With HSE06 hybrid DFT, we obtain for BiAu3I6 (R-3) a calculated band gap of 2.83 eV. Calculations on ordered W0.5Mo0.5Ge2 (P4/mmm, #123) with RPBE yield a calculated band gap of 0.00 eV. In experiments on O6Ta2Zn (Pbcn), the band gap is 4.36 eV. Calculations on O6Ta2Zn (C2/m, #12) with PBE0@PBE yield a calculated band gap of 6.50 eV. When BLiO2 (P21/c) is measured, the optical gap is 7.56 eV (vacuum-UV transmission cutoff). Calculations on γ-BLiO2 with HSE06@PBE yield a calculated band gap of 9.19 eV. With DFT-LDA, we obtain for B3O8SiY (P212121, #19) a calculated band gap of 5.50 eV. Calculations on CuCrSe2 (R3m) with HSE06 hybrid DFT yield a calculated band gap of 0.94 eV. Calculations on BaSn (Cmcm) with DFT-LDA yield a calculated band gap of 0.00 eV. Calculations on F3Ra2SbTe2 (Aem2, #39) with r²SCAN+rVV10 yield a calculated band gap of 0.67 eV.